| compound | space group | system | method | remark | result | observed |
|---|---|---|---|---|---|---|
| KLuS2 | R-3m | at 600 K | r2SCAN | - | median free path (heat carriers) 13 nm; median speed (heat carriers) 2.3 km/s; median lifetime (heat carriers) 5.5 ps | - |
| orthorhombic Bi2Se3 | Pnma | - | r2SCAN+rVV10 | - | shear modulus 14.0 GPa; Young's modulus 36.4 GPa; Poisson ratio 0.30; density 7.65 g/cm³; hydrostatic bulk modulus 28.2 GPa; universal anisotropy index 3.9 | Bi2Se3 (R-3m): Young's modulus = 110.2 GPa (Se-deficient, Bi-rich, c-axis-oriented film on InP(111), nanoindentation); Bi2Se3 (rhombohedral tetradymite, R-3m): bulk modulus = 53 GPa (300 K, high-pressure powder XRD); Bi2Se3 (rhombohedral, R-3m): density = 7.66 g/cm³ (293 K) |
| MgB2C2 | Cmce, No. 64 | boron self-interstitial | r2SCAN with HSE06 band edges | further charges may be stable | unpaired electrons (charge +3) 0.00; unpaired electrons (charge +2) 1; unpaired electrons (charge +1) 0.00; unpaired electrons (charge 0) 1 | - |
| Ca2Cu3O5 | Cmmm | at 300 K | r2SCAN | - | median free path (heat carriers) 9.3 nm; median speed (heat carriers) 3.7 km/s; median lifetime (heat carriers) 2.8 ps | - |
| Cs2RbNdF6 | P2_1/c, No. 14 | - | HSE06 | 4f levels left out | calculated least direct gap 8.31 eV | - |
| Cu9Al2Ge | P4/mmm, No. 123 | - | r2SCAN | - | shear modulus 57.3 GPa; Young's modulus 153 GPa; Poisson ratio 0.33; density 7.95 g/cm³; hydrostatic bulk modulus 150 GPa; universal anisotropy index 1.5 | - |
| V5Ru4Pt | P4/mmm, No. 123 | - | r2SCAN | - | states at Fermi level with spin-orbit coupling 0.86 per eV per atom; cohesive energy with spin-orbit coupling 5.59 eV/atom | - |
| La3Mg7Pd4 | C2/m, No. 12 | - | r2SCAN | - | colour CIELAB (L*) 83; colour CIELAB (a*) 0.00; colour CIELAB (b*) 8; colour CIELAB (C*) 8 | - |
| B-V2O5 | C2/c | Mo substituting for V, 1 in 12 | AM05 | - | calculated widest gap near the Fermi level 1.391 eV; calculated gap between filled and empty levels 0.000 eV | undoped V2O5 (layered bulk V2O5, Pmmn): optical gap = 2.35 eV (optical measurement from earlier literature) |
| Ag4AlGa3Te8 | C2 | - | HSE06 | - | density 5.685 g/cm³; mean distance to the nearest neighbour 2.677 Å; lattice constant a 9.018 Å; lattice constant b 12.13 Å; lattice constant c 9.017 Å; β of the conventional cell 90.00 ° | - |
| TiCrRu5Ir | Amm2 | - | revTPSS | doubtful: it includes the strain energy of another functional's geometry | energy of mixing from TiCrIr6 and TiCrRu6 in the P4/mmm structure -14.07 meV/atom | - |
| Mg2RhGa | Fm-3m, No. 225 | - | r2SCAN+rVV10 | - | density 5.82 g/cm³; energy above competing phases 172 meV/atom; cohesive energy 3.44 eV/atom; states at Fermi level 0.37 per eV per atom | - |